Task: estimate the r2SCAN+rVV10 result for HfPu$_{2}$Tl$_{3}$S$_{6}$ (C2/m, monoclinic).
Answer: principal EFG component V$_{zz}$ at the Hf site 4.28 ×10²¹ V/m², EFG asymmetry parameter η at the Hf site 0.24, size of the Hf NMR quadrupolar coupling C$_{Q}$ 349 MHz and highest NQR transition frequency for Hf 74.3 MHz

Task: estimate the r2SCAN+rVV10 result for C$_{15}$H$_{14}$N$_{2}$O$_{3}$ (C2/c, monoclinic).
Answer: n(C 2p) per atom summed over filled states 2.7, DOS-weighted average of E − E$_{VBM}$ over occupied C 2p states -4.68 eV, n(H 1s) per atom summed over filled states 0.7, DOS-weighted average of E − E$_{VBM}$ over occupied H 1s states -5.00 eV, n(O 2p) per atom summed over filled states 4.6 and DOS-weighted average of E − E$_{VBM}$ over occupied O 2p states -3.57 eV

Q: What does DFT (r2SCAN) give for Na in an interstitial position ($\mathrm{Na_{i}}$) in amorphous Zr$_{16.67}$Si$_{16.67}$O$_{66.67}$ (at.%) (site-averaged value, E$_{F}$ = E$_{v}$, μ(Na) = E(bcc Na) per atom) (remark: the same calculation in HSE06 failed its lab check; a learned potential made the glass)?
A: The defect formation energy (q = +1) is -4.53 eV and the defect formation energy (q = 0) is -0.64 eV.

Q: What does DFT (r2SCAN) give for RuW$_{2}$C (P-3m1, trigonal)?
A: The heat of formation is 0.0 eV atom⁻¹.

Task: estimate the DFT (r2SCAN) result for PdNaRb$_{2}$F$_{6}$ (I4/mmm, tetragonal).
Answer: maximum spin moment within an atomic sphere 0.61 Bohr magnetons

Q: What does DFT (r2SCAN) give for the AlMn$_{2}$Na$_{5}$F$_{12}$(1-10) surface (P-1, triclinic)?
A: The surface formation energy is 0.5 J m-2.

Q: What does r2SCAN+rVV10 with HSE06 band edges give for a tetragonal TiAl$_{3}$(112) contact to cubic GaP(110) (remark: this method failed a lab check: a barrier's change between two metals on one substrate)?
A: The Schottky barrier Φ$_{n}$ is 1.12 eV and the Schottky barrier Φ$_{p}$ is 1.09 eV.

Task: estimate the r2SCANh result for olivine-type Cd2GeO4 (Pnma).
Answer: calculated energy gap 2.6 eV
As measured, Cd2GeO4 (Pnma) has a band gap of 3.15 eV (powder, photoelectrolysis spectra).